DFT results

Formula & Symmetry & Case & Method & Remark & Theoretical band gap [eV] & experimental value \\
\hline
BaLu$_{2}$O$_{4}$ & Fd-3m, No. 227 & - & HSE06 & - & 4.44 & - \\
V3Cr3Ge2 & R32 & -0.8% biaxial strain in the (0001) plane & optB88-vdW & - & 0.00 & - \\
Sr$_{3}$Bi$_{2}$O$_{8}$ & R-3m, No. 166 & - & GW (G0W0 from PBE) & - & 3.07 & - \\
TiNbC$_{2}$ & R3m, No. 160 & lattice parameters set to TiCrC$_{2}$ values & HSE06 & - & 0.00 & - \\
V$_{3}$Sn & Cmcm, No. 63 & - & r2SCAN & - & 0.00 & V3Sn (Pm-3n): band gap 0 eV (a metal, no gap) \\
Sc$_{4}$ZrRh$_{5}$ (110) & P4/mmm, No. 123 & t$_{film}$ = 6.8 Å & optB88-vdW & - & 0.00 & - \\
Sr$_{2}$Pd$_{2}$Ga (100) & Immm, No. 71 & t$_{film}$ = 8.6 Å & rMGGAC & - & 0.00 & - \\
Na$_{2}$PbP$_{2}$O$_{7}$ & P-1, No. 2 & - & GW (G0W0 from r2SCAN) & - & 7.02 & - \\
LiZrIrSi & F-43m, No. 216 & lattice parameters set to LiTiIrSi values & r2SCAN & - & 1.59 & - \\
Sr$_{5}$(PO$_{4}$)$_{3}$Br & P6$_{3}$/m, No. 176 & - & HSE06 & - & 6.71 & - \\
Mg2Zn2CdO5 & Cm & - & LDA & - & 0.89 & - \\
iridarsenite (IrAs$_{2}$) & P2$_{1}$/c, No. 14 & - & PBE & - & 0.83 & optical gap 1.0 eV (300 K, direct, approximate) \\
CuAuTe$_{3}$ & C2/c, No. 15 & - & r2SCAN & - & 0.00 & - \\
MgCd2Te3 & Cc & - & HSE06 & - & 2.15 & - \\
ZnSe$_{2}$O$_{5}$ & C2/c, No. 15 & - & HSE06 & - & 4.48 & - \\
cubic Ca2Sn & Fm-3m & - & HSE06 & - & 1.05 & Ca2Sn (Pnma): band gap 0.9 eV (298 K, from conductivity slope or optical absorption edge, not stated which) \\
Mg2CdO2(SO4) & P-1 & - & HSE06 & - & 4.70 & - \\
BiMgTi(PO4)3 & R3c & - & HSE06 & - & 3.08 & - \\
HgMnTe$_{2}$ & R3m, No. 160 & - & HSE06 & - & 0.00 & - \\
Cr$_{2}$W$_{3}$O$_{12}$ & R-3, No. 148 & - & HSE06 & - & 4.73 & - \\
BiVO$_{2}$(SeO$_{3}$)$_{2}$ & P2$_{1}$/c, No. 14 & - & revTPSS & - & 2.30 & - \\
K$_{3}$DyOs$_{2}$O$_{9}$ & P-3m1, No. 164 & - & HSE06 & 4f levels left out & 0.00 & - \\
Rb$_{2}$VIBr$_{5}$ & Imm2, No. 44 & - & HSE06 & - & 1.13 & - \\
BaAlO(BO$_{3}$) & P-6, No. 174 & - & HSE06 & - & 5.70 & - \\
CaOsF6 & R-3 & - & HSE06 & - & 2.31 & - \\
LiZn$_{2}$ScSe$_{4}$ & I-42m, No. 121 & - & HSE06 & - & 3.16 & - \\
Si$_{3}$C$_{2}$Sn & P3m1, No. 156 & - & r2SCAN-L & - & 0.00 & - \\
Li$_{2}$B & R3m, No. 160 & - & r2SCAN+rVV10 & - & 0.00 & - \\
BaZnF$_{6}$ & R-3m, No. 166 & - & r2SCAN & - & 0.44 & - \\
AgTlTe & Pnma, No. 62 & +1.6% biaxial strain parallel to (001), zero out-of-plane strain & HSE06 & - & 1.21 & - \\
Sn & Cmcm, No. 63 & - & HSE06 & - & 0.37 & Sn (α (gray tin)): band gap 0.0 eV \\
Ti$_{2}$MoNi & P4/mmm, No. 123 & - & r2SCAN+SOC & - & 0.00 & - \\